Calculated properties

We ran DFT-LDA on Al3Pu (Pm-3m, no. 221) ((001) in-plane biaxial strain of +4.5%) (remark: doubtful: the result may have an error that comes from the set-up or the analysis) and found that its largest atomic spin magnetic moment is 4.811 μ_B. When AgGdOSe (P4/nmm, no. 129) ((001) in-plane biaxial strain of +4.5%) is calculated with HSE, the largest atomic spin magnetic moment is 6.851 μ_B. We ran HSE on Fe3N (P6_322, no. 182) (+−+− spin arrangement) and found that its largest atomic spin magnetic moment is 2.803 μ_B. In the lab, Fe3N (P6322) shows an ordered moment of 2.2 μB (powder, for Fe, 4.2 K, time-of-flight neutron diffraction). When the (11-20) surface of MnCo3 (P-6m2) (6.1 Å film) is calculated with HSE (remark: doubtful: the cells may differ in a second way, such as a distortion that only some of them made, so their differences needn't come from the stated change), the largest atomic spin magnetic moment is 4.199 μ_B. When the (0001) Co3Fe4 surface (R-3m, no. 166) (t_film = 17.0 Å) is calculated with HSEsol, the largest atomic spin magnetic moment is 3.414 μ_B. When RhBaAsO6 (P312, no. 149) is calculated with r2SCAN+rVV10, the largest atomic spin magnetic moment is 0.969 μ_B. When melilite-type CuBa2Ge2O7 is calculated with r²SCAN, the largest atomic spin magnetic moment is 0.694 μ_B. We ran PBEsol+SOC on NiCaO2 (P4/mmm, no. 123) (remark: doubtful) and found that its largest atomic spin magnetic moment is 0.376 μ_B.